As measured, ZnSiP2 (I-42d) has a bulk modulus of 97.5 GPa (powder). According to r2SCAN, chalcopyrite zinc silicon diphosphide has a compression modulus of 94 GPa. At the r2SCAN level, La2Pt2In (P4/mbm) shows a 5s orbital population per In atom (occupied states) of 1.2, a mean energy of the filled indium 5s states measured from the Fermi level of -5.40 eV, a 5p orbital population per In atom (occupied states) of 2.0 and a mean energy of the filled indium 5p states measured from the Fermi level of -2.10 eV. At the r2SCAN level, Rb4HClBr2 (P2/m) shows a lowest q = 0 optical phonon frequency ν_opt (minus sign if imaginary) of 35.32 cm⁻¹, an ε∞ (isotropic average) of 2.417 and a directionally averaged long-wavelength refractive index of 1.555. At the OFR2 level, Sr2Sc (R-3m) (remark: doubtful: it includes the strain energy of another functional's geometry) shows a formation enthalpy of 0.35 eV/atom. According to r2SCAN+U, a (110)-oriented BaLa2Cr2TiO9 surface (Cmmm) (outermost layer BaO, subsurface CrO2, from the bulk band edges) has a surface ionisation energy of 2.82 eV. According to r2SCAN+rVV10, CuGaTeSe (Cc) has a volume of 24.1 A^3/atom. According to r2SCAN, Na2CuP (Cmcm) has a high-frequency edge of the phonon DOS of 396 cm⁻¹, an ωLO,max at Γ of 396 cm⁻¹, a phonon band center of 173 cm⁻¹, a Debye temperature θD from the average phonon frequency of 332 K, a largest gap in the vibrational density of states (VDOS) of 0 cm⁻¹ and a vibrational zero-point energy of 32.1 meV atom⁻¹. According to HSE06, a (11-20)-oriented FePt2Au surface (R-3m) (8.3 Å film) (remark: doubtful: it includes the strain energy of another functional's geometry) has a surface energy σ of 1.58 J/m^2. At the r2SCAN+rVV10 level, BaAu2GeSe4 (I222) shows a volume of 27.6 A^3/atom. According to r2SCAN with HSE06 band edges, a S-site vacancy in beta-lanthanum disulphide (site 4c at 0.39 0.25 0.14) has a zero-phonon line energy E_ZPL for capture of an electron by the defect with charge +2 of 0.79 eV and a classical energy barrier to non-radiative electron capture by the defect in charge state +2 of 0.00 eV. At the r2SCAN level, TaPt3 (P21/m) shows an elastic modulus c11 of 451 GPa, an elastic modulus c12 of 196 GPa, an elastic modulus c13 of 205 GPa, an elastic modulus c22 of 481 GPa, an elastic modulus c23 of 182 GPa and an elastic modulus c33 of 465 GPa. According to HSE06, an Au-on-Si substitution in a-N57.14Si42.86 (mean over sites) (remark: this method failed its lab check in oxides; a learned potential made the glass) has an effective Hubbard correlation energy U of the defect in the -2 charge state of 0.34 eV. At the r2SCAN+rVV10 level, a PtGe (101)/Ca3PN (110) junction (remark: this method failed a lab check: work of separation) shows an interfacial work of separation of 1.80 J/m^2. According to r2SCAN shifted to the HSE06 gap, Sr3ZnAl4O10 (Pca21) has a threshold energy for direct absorption of 1 per micrometer of 5.57 eV, a calculated onset energy in excess of the band gap Eg of 0.18 eV, a threshold energy for direct absorption of 10 per micrometer of 6.74 eV, an absorption coefficient at 589 nm from direct transitions of 0.00 per μm and an ideal solar conversion efficiency of a 0.5 micron thick PV cell without phonon-assisted absorption of 0.0 %. According to PBEsol, ordered Cs0.5Rb1.5Te (P-4m2) has a lowest q = 0 optical phonon frequency ν_opt (minus sign if imaginary) of 43.07 cm⁻¹, an ε∞ (isotropic average) of 3.561 and a directionally averaged long-wavelength refractive index of 1.887. According to r2SCAN, PbCu2(TeO3)2Cl2 (P21) has a shear modulus of 23.2 GPa, a Young's modulus of 59.7 GPa, a Poisson ratio (ν) of 0.29, a volumetric mass density of 5.73 g/cm3, an inverse volume compressibility of 46.8 GPa and an elastic anisotropy (universal index) of 1.0.